{"formula": "monoclinic C8H24Cl2N2Si4", "sg": "P2_1/c, #14", "xc": "r²SCAN+rVV10 shifted to the HSE06 gap", "direct absorption onset at α = 1 μm⁻¹ [eV]": 6.36, "calculated blueshift of the absorption onset from the bandgap [eV]": 0.13, "direct absorption onset at α = 10 μm⁻¹ [eV]": 7.40, "linear absorption coefficient (direct transitions, 589 nm) [per μm]": 0.00, "η_max of an ideal 0.5 μm thick solar cell (direct transitions only) [%]": 0.0}
{"formula": "BaFe2Se3", "sg": "Pnma", "xc": "rVV10", "calculated energy band gap [eV]": 0.0, "experimental value": "band gap = 0.25 eV (single crystal, 300 K, optical conductivity onset from reflectivity)"}
{"formula": "monoclinic PbCH5SBr3", "sg": "Pm, #6", "xc": "DFT-r2SCAN", "hole effective mass at 16° from the normal to the ab plane [mₑ]": 0.36, "effective mass of holes in the plane normal to that direction [mₑ]": 0.21}
{"formula": "tetragonal GaScCa2O", "sg": "P4/mmm, #123", "xc": "DFT-r2SCAN", "solar absorptivity of the opaque material [%]": 52, "luminous transmittance of a 10 nm thick film [%]": 29, "hyperbolic spectral bandwidth Δ(ħω) [eV]": 0.00, "average imaginary part of the interband relative permittivity (800–2500 nm)": 19}
{"formula": "orthorhombic GaAlNb2", "sg": "Fdd2, #43", "xc": "DFT-r2SCAN", "density of states within about 0.4 eV of the Fermi energy [states/eV per atom]": 0.332}
{"formula": "Au", "case": "biaxial ε_∥ = +1.5%, (111) plane", "xc": "DFT (LDA)", "remark": "doubtful", "strain energy per atom [meV atom⁻¹]": 3.407}
{"formula": "orthorhombic Rh6WMo2Mg3", "sg": "Cmmm, #65", "xc": "SevenNet-l3i5 (machine-learned potential)", "formation energy from the elements [eV atom⁻¹]": -0.4}
{"formula": "monoclinic NpCs2B2O7", "sg": "C2/c, #15", "xc": "DFT-r2SCAN", "magnetic moment per atom [μ_B/atom]": 0.1}
{"formula": "C14H14CoN8O2", "sg": "P21/c", "xc": "r²SCAN+rVV10", "mean atomic volume [A^3/atom]": 10}
{"formula": "hexagonal Nb2SrBa3O9", "sg": "P6_3/mmc, #194", "xc": "DFT-r2SCAN", "mass per unit volume [g/cm³]": 5.53}
{"formula": "orthorhombic NbCs3Te4", "sg": "Pnma, #62", "xc": "DFT-HSE06", "calculated smallest valence-to-conduction band separation at the same k-point [eV]": 2.08, "calculated band gap with SOC [eV]": 2.00}
{"formula": "monoclinic Sr2GeO4", "sg": "P2_1/c, #14", "case": "Sr vacancy hopping, ion charge: 2, path: the easiest", "xc": "r²SCAN on a learned potential's paths", "barrier height for migration [eV]": 1.76}
{"formula": "half-Heusler PdZrGe(110) slab", "case": "t_film = 4.3 Å", "xc": "DFT (LDA)", "calculated minimum direct band gap [eV]": 0.424}
{"formula": "tetragonal Bi4In15Mg", "sg": "P4/mmm, #123", "xc": "r²SCAN+rVV10", "interband ε_2 at 0.5 eV": 176, "interband ε_2 at 0.75 eV": 102, "interband ε_2 at 1 eV": 69, "interband ε_2 at 1.25 eV": 51, "interband ε_2 at 1.5 eV": 41, "interband ε_2 at 2 eV": 23}
{"formula": "ScMn2Zn4", "sg": "I4/mmm", "xc": "DFT-PBEsol", "remark": "not the ground state", "single-crystal elastic constant C13 [GPa]": 40.89, "single-crystal elastic constant C33 [GPa]": 141.2, "single-crystal elastic constant C44 [GPa]": 50.38, "largest local magnetic moment (spin contribution) [Bohr magnetons]": 2.683, "Poisson's ratio (Voigt–Reuss–Hill average)": 0.229, "longitudinal sound velocity v_l (polycrystalline) [km/s]": 4.924}
{"formula": "tetragonal TiSiO4", "sg": "I4_1/a, #88", "xc": "DFT-r2SCAN", "calculated energy band gap [eV]": 2.9}
{"formula": "NiRuRhIr", "sg": "R3m", "case": "99Ru Mössbauer spectrum", "xc": "DFT-r2SCAN", "δ(Ru) relative to metallic Ru [mm/s]": -0.05, "Ru quadrupole coupling constant [mm/s]": 0.01}
{"formula": "tetragonal SnGeVO6", "sg": "P4_2nm, #102", "xc": "r²SCAN+U", "rms vibrational amplitude of tin along a single axis at T = 298 K [Å]": 0.053, "rms vibrational amplitude of germanium along a single axis at T = 298 K [Å]": 0.054, "rms vibrational amplitude of vanadium along a single axis at T = 298 K [Å]": 0.056, "rms vibrational amplitude of oxygen along a single axis at T = 298 K [Å]": 0.067}
{"formula": "chalcopyrite BeGeP2", "xc": "r²SCAN with spin–orbit coupling", "remark": "The undoped crystal's own electrons and holes change the coefficient by 10 μV/K or more up to 10¹⁸ per cm³ at 900 K, and the second set's often at heavier doping and lower temperature too. Those values hang on the gap, and on giving electrons and holes the same relaxation time. r2SCAN usually makes a gap too narrow. HSE06 gives these bands a gap of 1.58 eV", "undoped Seebeck coefficient at 600 K in the density-of-states scattering model [uV/K]": -278, "undoped Seebeck coefficient at 900 K in the density-of-states scattering model [uV/K]": -155}
{"formula": "LiBa2GaS4", "sg": "P21/m", "xc": "DFT-HSE06", "calculated smallest valence-to-conduction band separation at the same k-point [eV]": 3.24, "calculated band gap with SOC [eV]": 3.06, "experimental value": "band gap = 3.54 eV (diffuse reflectance)"}
{"formula": "triclinic U3O10H2", "sg": "P-1, #2", "xc": "DFT-r2SCAN", "remark": "without LO-TO splitting", "maximum zone-center phonon frequency (no LO-TO splitting) [cm⁻¹]": 3560}
{"formula": "tetragonal GaZn2CuTe4", "sg": "I-42m, #121", "xc": "r²SCAN and r²SCAN+rVV10", "remark": "signs depend on the cell's orientation", "lattice-mediated part of the Pockels coefficient r63 [pm/V]": -0.25, "lattice-mediated part of the Pockels coefficient r41 [pm/V]": -0.07}
{"formula": "rhombohedral Ni12SrB6", "sg": "R-3m, #166", "xc": "DFT-r2SCAN", "shear elastic modulus [GPa]": 104, "E-modulus [GPa]": 264, "Poisson's ratio (μ)": 0.26, "mass per unit volume [g/cm³]": 7.39, "bulk modulus [GPa]": 187, "A_U": 0.05}
{"formula": "Ca2NpTcN5", "sg": "Cmc21", "xc": "DFT-r2SCAN", "formation energy from the elements [eV atom⁻¹]": -1.0}
{"formula": "monoclinic NpNa5Se6", "sg": "C2/m, #12", "xc": "DFT-HSE06", "calculated energy band gap [eV]": 0.0}
{"formula": "LuMnNO", "sg": "P4/mmm", "xc": "DFT-PBEsol", "remark": "not the ground state", "formation energy from the elements [eV atom⁻¹]": -1.6}
{"formula": "Ag(111) (Fm-3m) on top of AlF3(01-12) (R-3c)", "xc": "r²SCAN+rVV10", "remark": "this method failed a lab check: work of separation", "ideal work of separation (W_sep) [J/m²]": 0.358}
{"formula": "tetragonal PtRuZr6", "sg": "I4/mmm, #139", "xc": "DFT-r2SCAN", "Zr 4d orbital occupancy per atom": 3.1, "centre of gravity of the occupied Zr 4d states with respect to the Fermi energy [eV]": -1.63, "Ru 4d orbital occupancy per atom": 7.4, "centre of gravity of the occupied Ru 4d states with respect to the Fermi energy [eV]": -2.36, "Pt 5d orbital occupancy per atom": 8.9, "centre of gravity of the occupied Pt 5d states with respect to the Fermi energy [eV]": -4.21}
{"formula": "rhombohedral UCe3Cs4Se8", "sg": "R-3m, #166", "xc": "r²SCAN+rVV10", "energy above the convex hull [meV atom⁻¹]": 0.0, "E_coh [eV atom⁻¹]": 4.66, "mass per unit volume [g/cm³]": 5.43, "ΔE_f with SOC [eV atom⁻¹]": -1.914}
{"formula": "monoclinic MgCaSi2O6", "sg": "C2/c, #15", "xc": "DFT-r2SCAN", "single-crystal elastic constant C11 [GPa]": 158, "single-crystal elastic constant C12 [GPa]": 75.6, "single-crystal elastic constant C13 [GPa]": 58.8, "single-crystal elastic constant C22 [GPa]": 100, "single-crystal elastic constant C23 [GPa]": 30.2, "single-crystal elastic constant C33 [GPa]": 171}
{"formula": "LaYIr2Al", "sg": "Imm2", "xc": "DFT-r2SCAN", "single-crystal elastic constant C44 [GPa]": 20.5, "single-crystal elastic constant C55 [GPa]": 26.7, "single-crystal elastic constant C66 [GPa]": 47.0}
{"formula": "Cu2MgSiSe2S2", "sg": "Fmm2", "case": "holes", "xc": "HSE06 with spin–orbit coupling", "thermoelectric power at 900 K and a carrier density of 1e+18 cm⁻³ [uV/K]": 762, "thermoelectric power at 900 K and a carrier density of 1e+19 cm⁻³ [uV/K]": 564, "thermoelectric power at 900 K and a carrier density of 1e+20 cm⁻³ [uV/K]": 370, "thermoelectric power at 900 K and a carrier density of 1e+21 cm⁻³ [uV/K]": 196}